[r2SCAN] BO3Sc (space group C2/c): K0 = 197 GPa [lab value: BO3Sc (R-3c): bulk modulus 166 GPa (synchrotron powder XRD in a diamond anvil cell at room temperature)]
[PET-OMAD-S (machine-learned potential)] AlCa5In4 (space group P4/mmm): K0 = 38 GPa
[r2SCAN] Ag6LaZn2 (space group P4/mmm): K0 = 84 GPa
[r²SCAN+U] Ba2GdMoO6 (space group C2/m): K0 = 140 GPa
[PBEsol] CaF6MgRb2 (space group Fm-3m): K0 = 62 GPa
[r2SCAN] F5HfOY (space group Pmc21): K0 = 104 GPa
[r²SCAN+rVV10] Cs2Ag2HfS4 (space group P42/mcm): K0 = 29 GPa
[PET-OMAD-S (machine-learned potential)] AlC4Hf2Ti (space group Pmmm): K0 = 230 GPa
[r²SCAN+rVV10] CoInZn2 (space group Pmmn): K0 = 95 GPa
[HSE06] La2CoRhSi6 (space group Amm2): K0 = 128 GPa
[r2SCAN] Ga2MgO4 (space group Cm): K0 = 192 GPa [lab value: Ga2MgO4 (spinel, Fd-3m): bulk modulus 192 GPa (derived from measured elastic constants)]
[r²SCAN+rVV10] GeMg2Ru (space group P63/mmc): K0 = 100 GPa
[r2SCAN] Sb2Sc6Zn (space group P-62m): K0 = 73 GPa
[r2SCAN] Au2Zn2Zr (space group Cmcm): K0 = 133 GPa
[r2SCAN] Pt4Si4SrY (space group P4mm): K0 = 142 GPa
[MACE-MPA-0 (machine-learned potential)] Y2AgO2 (space group I4/mmm): K0 = 73 GPa
[r2SCAN] Ca6Cr2HN6 (space group R-3): K0 = 94 GPa
[r2SCAN] Mo6TaZr (space group Amm2): K0 = 233 GPa
[r2SCAN] CaZn11 (space group I41/amd): K0 = 85 GPa
[r²SCAN+rVV10] Nb2ORb4S10 (space group Pca21): K0 = 21 GPa
[r2SCAN] K2Li14O14Zr3 (space group Immm): K0 = 89 GPa
[r2SCAN] alpha-Ni2P2Th: K0 = 152 GPa
[HSE06] BiCl6In2Rb (space group R3): K0 = 12 GPa
[r2SCAN] Y4Al2S (space group C2/m): K0 = 66 GPa